First-principles data

crystal, symmetry, case, method, remark, result, observed
rock-salt TiC, -, "biaxial ε∥ = +0.8%, (110) plane", PET-OMAD-S (machine-learned potential), -, strain energy per atom 2.009 meV/atom; mean in-plane stress σ∥ (positive = tensile) 4.030 GPa, -
KTi2VO6, P-1, -, r²SCAN+rVV10, the magnetic order is undecided, energy of the lowest non-ferromagnetic order relative to the ferromagnetic state 0.0 meV per magnetic atom, -
hexagonal PdTe, -, at 1 GPa, PBE, without LO-TO splitting, highest optical phonon frequency at Γ 172 1/cm, -
Ag2Te3Se, P-3m1, -, PBEsol, -, net magnetic moment μ 0.00 μ_B/atom, -
RbAsTe2, R-3m, -, r2SCAN, -, ρ 5.07 g/cm^3; ΔE vs. competing phases 108 meV/atom; atomisation energy per atom 2.49 eV per atom, -
hexagonal MnNiSi, -, -, r²SCAN+rVV10, -, net magnetic moment μ 0.00 μ_B/atom, MnNiSi (Pnma): saturation moment per atom 0.8733 μB (saturation magnetization)
NaSr2GdTe4, I-4m2, -, r²SCAN+rVV10, -, ρ 5.28 g/cm^3; atomisation energy per atom 4.15 eV per atom, -
TlFeF4, P4/mmm, -, "r²SCAN, averaged at 300 K", -, average hole effective mass 3.60 m_0, -
HgTe, F-43m, at 4 GPa, optB88-vdW, -, volume per atom 32.8 Å³ per atom, HgTe (F-43m) at ambient pressure: volume 34.01 Å³/atom (diffraction)
α-Li3Sb, -, -, mBJ, -, computed bandgap energy 1.04 eV, "band gap 1.0 eV (hexagonal, n-type photocathode)"
BaSe, Fm-3m, constrained to the BaS lattice, B3PW91, -, computed bandgap energy 3.07 eV, "unstrained BaSe (NaCl type, Fm-3m): band gap 3.42 eV (single crystal, 2 K, indirect, X conduction band to Gamma valence band)"
Pa2Ru2In, P4/mbm, -, r2SCAN, -, volume per atom 20.6 Å³ per atom, -